{"compound": "PdK₂P₂", "space_group": "Cmcm", "method": "r2SCAN+rVV10 and r2SCAN", "Fröhlich polaron constant α of conduction electrons": 1.79, "polaronic binding energy of a conduction electron [meV]": 35, "m*_pol (electron) [m0]": 1.8, "Fröhlich α (holes)": 2.26, "polaron binding energy for holes [meV]": 47, "hole polaron effective mass [m0]": 1.7}
{"compound": "Ge₂Si₅C", "space_group": "P3m1", "system": "at 6 GPa", "method": "LAK", "DOS within ~0.2 eV of E_F [states/eV per atom]": 0.064}
{"compound": "K2MgCrF6", "space_group": "I4/mmm", "method": "r2SCAN+U", "nearest-neighbour bond length d(Mg–F) [Å]": 1.96, "nearest-neighbour bond length d(Cr–F) [Å]": 1.99, "nearest-neighbour bond length d(K–F) [Å]": 2.82}
{"compound": "NaScP2S6", "space_group": "Fdd2", "method": "HSE", "net magnetic moment μ [Bohr magnetons per atom]": 0.00}
{"compound": "AlCuSc", "space_group": "Amm2", "method": "r²SCAN", "theoretical energy gap [eV]": 0.00}
{"compound": "ilmenite-type LiAsO₃", "space_group": "R3̄", "method": "HSE", "high-frequency relative permittivity": 3.25, "refractive index n": 1.80, "optical anisotropy Δn": 0.193, "optical reflectivity at photon energies below E_g": 0.082, "electronic dipole polarizability [Å³ per formula unit]": 4.86}
{"compound": "Cd/AlSb (001)", "method": "r2SCAN with HSE06 band edges", "remark": "this method failed a lab check: a barrier's change between two contacts on one III–V crystal; this method failed a lab check: a barrier's change between two nitrides or other such compounds on Si or Ge", "n-type Schottky barrier height [eV]": 1.25, "p-type Schottky barrier height [eV]": 0.32}
{"compound": "Fm-3m Au(110) on P6/mmm YSi2(10-10), fit 4", "method": "r2SCAN+rVV10", "W_sep [J m⁻²]": 2.72, "minimum distance across the interface d_min [Å]": 2.43, "work function difference (Au minus YSi₂) [eV]": 0.462}
{"compound": "ULi₄Cs₂O₆", "space_group": "P3̄m1", "method": "GGA-PBEsol", "remark": "doubtful", "CBM effective mass [m0]": 8.61}
{"compound": "GaCu₂BaS₄", "space_group": "I4̄2m", "system": "Cᵢ (q = 0), vs. pure elements, 32 atoms/cell", "method": "GGA-PBEsol", "formation energy [eV]": 2.83}
{"compound": "CuRh₂Ca₃", "space_group": "P4/mmm", "method": "r²SCAN", "optical reflectivity R at 450 nm [%]": 57, "optical reflectivity R at 550 nm [%]": 64, "optical reflectivity R at 633 nm [%]": 69, "optical reflectivity R at 650 nm [%]": 69}
{"compound": "Y3Mg4Cu4", "space_group": "Immm", "method": "r²SCAN", "V_zz(Mg) [×10²¹ V/m²]": -1.12, "η of the EFG at Mg": 0.76, "Mg NQCC (absolute value) [MHz]": 5.40, "position of the highest-frequency peak in the magnesium NQR spectrum [MHz]": 1.49}
{"compound": "RuSe₂", "space_group": "C2/m", "experiment": "RuSe2 (Pa-3): formation enthalpy -162.1 kJ/mol, or -0.5599 eV/atom (298.15 K, static decomposition pressures)", "method": "LDA", "remark": "doubtful: it includes the strain energy of another functional's geometry", "heat of formation [eV atom⁻¹]": -0.34}
{"compound": "Al₄InP₅", "space_group": "I4̄", "method": "r²SCAN", "remark": "without LO-TO splitting", "top zone-centre optical mode [cm-1]": 440}
{"compound": "pyrite-type PtN₂", "system": "O_N", "method": "r2SCAN with HSE06 band edges", "emission linewidth at 300 K for hole capture by the 0 charge state [eV]": 0.56}
{"compound": "KBS2", "space_group": "R-3c", "system": "holes", "method": "HSE06 + spin-orbit coupling", "max. power factor/τ (T = 300 K) [×10¹⁰ W/(m K² s)]": 5.8, "max. power factor/τ (T = 600 K) [×10¹⁰ W/(m K² s)]": 11, "max. power factor/τ (T = 900 K) [×10¹⁰ W/(m K² s)]": 13}
{"compound": "Al₂AuCuTe₄", "space_group": "I4̄", "method": "r2SCAN and r2SCAN+rVV10", "remark": "signs depend on the cell's orientation", "Pockels tensor component r41 (electronic part) [pm/V]": 2.83, "Pockels tensor component r63 (electronic part) [pm/V]": 2.77, "Pockels tensor component r13 (electronic part) [pm/V]": 0.16, "Pockels tensor component r51 (electronic part) [pm/V]": 0.16}
{"compound": "Zn₅SeTe₄", "space_group": "I4̄m2", "method": "PET-OMat-S (machine-learned potential)", "heat of formation [eV atom⁻¹]": -0.51}
{"compound": "Mo₂Te₃Se (0001) surface", "space_group": "P6₃/mmc", "system": "slab: large", "method": "the study of adsorption in HSE06 (starting from r2SCAN+rVV10's structures)", "HSE06 adsorption energy of CO [eV]": 0.01}
{"compound": "VBO4", "space_group": "I-4", "method": "GW (G₀W₀@r2SCAN)", "quasiparticle weight at the valence band maximum": 0.73, "QP weight at the CBM": 0.72}
{"compound": "Ga₂Al₅P₆As", "space_group": "R3m", "system": "at 2 GPa", "method": "GGA-PBEsol", "CBM effective mass [m0]": 0.33}
{"compound": "AgLaSrSeS₂", "space_group": "Cmcm", "method": "r2SCAN+rVV10", "V_zz(Ag) [×10²¹ V/m²]": 4.13, "η of the EFG at Ag": 0.32, "V_zz(Sr) [×10²¹ V/m²]": -3.53, "η of the EFG at Sr": 0.37, "Sr NQCC (absolute value) [MHz]": 26.0, "position of the highest-frequency peak in the strontium NQR spectrum [MHz]": 4.28}
{"compound": "baddeleyite-type HfO₂", "system": "Sr_Hf-Ba_Hf pair", "method": "r²SCAN", "remark": "the host may rearrange around Ba_Hf–Sr_Hf(0)", "(0/-2) charge transition level above the VBM [eV]": 0.85}
{"compound": "Zn2BeO3", "space_group": "Imm2", "system": "Tb on Zn's site", "method": "r2SCAN with HSE06 band edges", "remark": "4f levels left out", "(+1/0) charge transition level above the VBM [eV]": 3.52, "donor ionization energy (+1/0) [eV]": 0.06}
{"compound": "KPbBr3", "space_group": "R-3c", "method": "HSE", "theoretical energy gap [eV]": 3.02}
{"compound": "ZnCo3F8", "space_group": "C222", "method": "r2SCAN+U", "slope of E_g versus pressure [meV/GPa]": 20.4, "theoretical V(dE_g/dV) [eV]": -1.16, "theoretical dE_g^dir/d ln V [eV]": -0.85, "logarithmic derivative of the magnetic moment with respect to volume": 0.03, "bulk modulus under hydrostatic loading [GPa]": 56.9}
{"compound": "Sc₈GeAs₃Se₄", "space_group": "R3̄m", "method": "r²SCAN", "N(E_F) [per eV per atom]": 0.37}
{"compound": "Ge₆SiO₈", "space_group": "F4̄3m", "method": "r²SCAN", "modulus of elasticity in shear [GPa]": 24, "Young's modulus E [GPa]": 61}
{"compound": "BaAl2Si2", "space_group": "P-3m1", "method": "r²SCAN", "average net Bader charge per Ba atom [e]": 1.24, "average net Bader charge per Al atom [e]": 1.77, "average net Bader charge per Si atom [e]": -2.39}
{"compound": "Al₂Ga₂N₃As", "space_group": "P3m1", "system": "at 20 GPa", "method": "r²SCAN", "DOS within ~0.2 eV of E_F [states/eV per atom]": 0.143}
{"compound": "Zr₈O₃N", "space_group": "C2/m", "method": "r²SCAN", "heat of formation [eV atom⁻¹]": -1.78}
{"compound": "AlNaSiSe₄", "space_group": "I4̄", "method": "SCAN", "heat of formation [eV atom⁻¹]": -0.90}